Zn3Ge [Pm-3m, cubic] was studied in HSE06 hybrid DFT (remark: without LO-TO splitting), where its highest Γ-point phonon frequency equals 154 cm-1.

BiSb3S4Te2 [Cm, monoclinic] (+2% uniaxial strain along [010], other dimensions held) was studied in r2SCAN+D3(BJ) (remark: without LO-TO splitting), where its highest Γ-point phonon frequency equals 264 cm-1.

Within DFT (PBEsol), TaNi [P4/nmm, tetragonal] (remark: without LO-TO splitting) is found to have a highest Γ-point phonon frequency of 226 cm-1.

In3BNSb3 [R3m, rhombohedral] was studied in r2SCAN meta-GGA (remark: without LO-TO splitting), where its highest Γ-point phonon frequency equals 532 cm-1.

Within DFT (PBEsol), Ta3TiMo2 [P4/mmm, tetragonal] (remark: without LO-TO splitting) is found to have a highest Γ-point phonon frequency of 231 cm-1.

Within SevenNet-0+D3(BJ) (machine-learned potential), Al4GeSiO10 [Amm2, orthorhombic] (remark: without LO-TO splitting) is found to have a highest Γ-point phonon frequency of 930 cm-1.

Ca2CuAl7 [P4mm, tetragonal] was studied in DFT (PBEsol) (remark: without LO-TO splitting), where its highest Γ-point phonon frequency equals 404 cm-1.

BaSr2S3 [Immm, orthorhombic] was studied in r2SCAN+rVV10 (remark: without LO-TO splitting), where its highest Γ-point phonon frequency equals 227 cm-1.

Within rVV10, Ge3Ga3Sb3SeS2 [P31m] (-1% uniaxial strain along [11-20]) (remark: without LO-TO splitting) is found to have a highest Γ-point phonon frequency of 270 cm-1.

211 MAX phase Ta2AlC was studied in SevenNet-0 (machine-learned potential) (remark: without LO-TO splitting), where its highest Γ-point phonon frequency equals 599 cm-1.

Within revTPSS, cubic AlN [F-43m, cubic] (remark: without LO-TO splitting) is found to have a highest Γ-point phonon frequency of 645 cm-1. Experimentally, AlN (F-43m) has a highest zone-centre phonon of 646 cm⁻¹ (film, infrared spectroscopic ellipsometry).

Within DFT (PBEsol), Ti3ZnO [P63/mmc, hexagonal] (remark: without LO-TO splitting) is found to have a highest Γ-point phonon frequency of 702 cm-1.